Calculated properties

r2SCAN predicts that Ge2P2Zn (I4_1/amd, #141) has a ΔH_f of -0.18 eV per atom.
r2SCAN gives Mg2PbXe (R-3m, #166) a ΔH_f of 0.17 eV per atom.
r2SCAN predicts that CoGa3Li3Ni (R3m, #160) (spin polarization neglected) has a ΔH_f of -0.26 eV per atom.
r2SCAN gives LiMgAlO3 (C2/m) a ΔH_f of -2.96 eV per atom.
r2SCAN+rVV10 gives BaUWO7 (Cmcm) a ΔH_f of -2.99 eV per atom.
r2SCAN predicts that YScPt2 (Pmmn) has a ΔH_f of -1.30 eV per atom.
r2SCAN gives Hg2Na3Pb2Tm (Pn-3m, #224) a ΔH_f of -0.35 eV per atom.
PET-OMat-S (machine-learned potential) gives D022 TiAl3 (I4/mmm) a ΔH_f of -0.39 eV per atom. Experimentally, it has a formation enthalpy of -148 kJ/mol (at 298 K, by direct reaction calorimetry).
r2SCAN+U predicts that FeLiMnO4 (Pmn2_1, #31) has a ΔH_f of -1.92 eV per atom.
PBEsol gives Hg3Li2 (P4/mbm, #127) a ΔH_f of -0.33 eV per atom.
PBEsol gives Ge2Ir2La (I4/mmm, #139) a ΔH_f of -0.80 eV per atom.
r2SCAN gives BaF5Lu (C2/c, #15) a ΔH_f of -4.22 eV per atom.
r2SCAN+rVV10 predicts that Ni3O6Sr (Cm, #8) has a ΔH_f of -1.54 eV per atom.
r2SCAN gives AsCoZr (R3m, #160) a ΔH_f of -0.80 eV per atom.
PBEsol predicts that C2TaY (R-3m, #166) has a ΔH_f of -0.57 eV per atom.
rev-vdW-DF2 predicts that InSe2Y (R-3m, #166) has a ΔH_f of -1.35 eV per atom.